{"compound": "Sr2BeN2", "space_group": "I4/mmm", "method": "r2SCAN, harmonic", "lowest Γ-point optical phonon frequency (r2SCAN, negative if imaginary) [cm^-1]": 110, "max. phonon frequency at q = 0 (r2SCAN, without NAC) [cm^-1]": 1209, "DFT (r2SCAN) frequency of the lowest-lying period-doubling lattice mode (imaginary taken as negative) [cm^-1]": 32, "most negative vibrational frequency with the r2SCAN meta-GGA (0 if all frequencies are real) [cm^-1]": 0, "r²SCAN maximum phonon frequency ω_max [cm^-1]": 1270, "average phonon frequency (r2SCAN) [cm^-1]": 341}
{"compound": "Na7Lu8PdS16", "space_group": "C2/m", "method": "HSE", "D_calc [g/cm^3]": 5.24, "formation energy ΔEcp relative to the most competing phases [meV atom⁻¹]": 34}
{"compound": "SrPtP", "space_group": "P63/mmc", "method": "linear response in PBEsol", "total EPC strength": 0.65}
{"compound": "alpha-Pt2Si", "system": "ε_biax = -0.5% in the (001) plane", "method": "LDA", "DOS near EF (about ±0.2 eV) [states/eV per atom]": 0.239, "mean carrier speed at the Fermi energy [10⁵ m/s]": 10.91, "strain-induced change in total energy [meV atom⁻¹]": 0.886, "⟨σ∥⟩ (tension positive) [GPa]": -1.908}
{"compound": "Mn3SiN4", "space_group": "I-4m2", "method": "r²SCAN", "D_calc [g/cm^3]": 5.06, "formation energy ΔEcp relative to the most competing phases [meV atom⁻¹]": 270, "cohesion energy [eV atom⁻¹]": 4.73, "total DOS at the Fermi energy [per eV per atom]": 0.33}
{"compound": "LiIr2Be", "space_group": "P-6m2", "method": "r²SCAN", "ΔHf [eV atom⁻¹]": -0.35}
{"compound": "YVO3", "space_group": "Pnma", "method": "HSE", "D_calc [g/cm^3]": 5.58}
{"compound": "B2 YAu", "method": "r²SCAN", "volume per atom [Å³/atom]": 23.0, "experimental value": "volume 22.54 Å³/atom (diffraction)"}